{"compound": "Cs2MnF5", "space_group": "#5", "method": "r²SCAN+U+rVV10", "mean atomic volume [Å³/atom]": 18.4}
{"compound": "CsAu3Se2", "space_group": "#164", "method": "DFT (r2SCAN)", "mean atomic volume [Å³/atom]": 31.5, "experiment": "volume 29.64 Å³/atom (diffraction)"}